scandium aluminum phosphide ScAlP₂ [P3m1, No. 156] / HSE06 / computed smallest direct gap 2.698 eV
rock-salt IK, at 2 GPa / PBEsol / volume 38.2 Å³ per atom [observed: IK (Fm-3m) at ambient pressure: volume = 44.09 Å³/atom (diffraction)]
lanthanum rhodium phosphide LaRhP [I4₁md, No. 109] / PBEsol with the coupling to phonons / Sommerfeld coefficient γ 6.02 mJ/(mol K²)
thallium indium sulfide TlInS₂ [Cm, No. 8] / r2SCANh / computed least direct gap 2.91 eV / density 5.62 g/cm³ / energy above competing phases 7 meV/atom [observed: TlInS2 (layered, C2/c): smallest direct gap = 2.58 eV (10 K, absorption and reflection spectroscopy)]
B₂BeC₂ [Pmmn, No. 59] / r2SCAN / density 2.33 g/cm³ / cohesive energy 6.43 eV/atom
C₂GeSi [R3m, No. 160], +2.4% biaxial strain in the (0001) plane, other dimensions held / GFN1-xTB (tight binding) / computed smallest direct gap 1.990 eV
sodium rhodium hydride NaRh₂H₆ [P6̄m2, No. 187] / r2SCAN / volume 12.0 Å³ per atom
SSe₃W₂ [Pmn2₁, No. 31], 2D slab, 2 layers / r2SCAN+D3(BJ) / cleavage energy 0.48 J/m²
CdI2-type HfS₂ / r2SCAN+D4 / density 5.90 g/cm³ / energy above competing phases -90 meV/atom [observed: density = 6.03 g/cm³ (hexagonal, theoretical density)]
InSbSeTe₂ [R3m, No. 160], 2D slab, 2 layers / PBE+D3(BJ) / cleavage energy 0.47 J/m²
magnesium nickel nitride MgNi₃N [Pm3̄m, No. 221] / PET-OMat / rise of pressure for each kelvin at fixed volume and 300 K by a learned potential 4.78 MPa/K
BiFeO3 [Pbam] / PBE+U / energy of formation -1.55 eV per atom
indium gallium arsenide InGa₆As₇ [R3m, No. 160], +1.6% biaxial strain in the (11-20) plane, other dimensions held / PBEsol / computed band gap 0.00 eV
lithium nickel manganese oxide Li₃Ni₂Mn₃O₈ [R3̄m, No. 166] / r2SCAN+rVV10 / largest atomic moment 3.30 μB / magnetisation 0.98 T / lead of parallel spins over the best other order -71 meV per magnetic atom
antifluorite Mg2Sn [Fm-3m] / r2SCAN / volume 25.8 Å³ per atom [observed: volume = 25.73 Å³/atom (diffraction)]
barium chromium osmium oxide Ba₂CrOsO₆ [P6₃mc, No. 186] / r2SCAN+U / density 7.53 g/cm³ / energy above competing phases -39 meV/atom